With r2SCAN, we obtain for Hf2Pd4In3 (P-3m1) a hafnium electric field gradient (Vzz) of 4.04 ×10²¹ V/m², an asymmetry parameter η of the Hf EFG tensor of 0.00, a size of the Hf NMR quadrupolar coupling CQ of 330 MHz and a highest NQR transition frequency for Hf of 70.6 MHz.
Calculations on VNb2Mo5 (I4/mmm) with HSE06 yield a calculated energy band gap of 0.00 eV.
With r2SCAN, we obtain for LaFe2C3 (Cmcm) a calculated energy band gap of 0.00 eV.
Calculations on C36H28Fe3N10S2 (P-1) with r2SCAN+rVV10 yield a formation energy per atom of 0.06 eV/atom.
Calculations on La4IrS3 (I4/mmm) with r2SCAN+rVV10 yield an electron occupation of the 5d subshell per lanthanum atom of 2.0, a barycentre of the filled part of the La 5d band referenced to the Fermi energy of -3.07 eV, an electron occupation of the 4f subshell per lanthanum atom of 0.2, a barycentre of the filled part of the La 4f band referenced to the Fermi energy of -2.53 eV, an electron occupation of the 5d subshell per iridium atom of 7.9 and a barycentre of the filled part of the Ir 5d band referenced to the Fermi energy of -2.68 eV.
With r2SCAN, we obtain for Mg4PtZn2 (R-3m) a real part of the dielectric constant at a wavelength of 633 nm of -18 and an imaginary permittivity ε″ at 633 nm of 24.
Calculations on ZrO2 (C2/m) with OFR2 yield a V/N of 14.8 A^3/atom. Experiment gives ZrO2 (P21/c) a volume of 11.74 Å³/atom (diffraction).
With r2SCAN, we obtain for Y2Mg3 (P4/mmm) an average Y Bader charge of 0.96 e and an average Mg Bader charge of -0.64 e.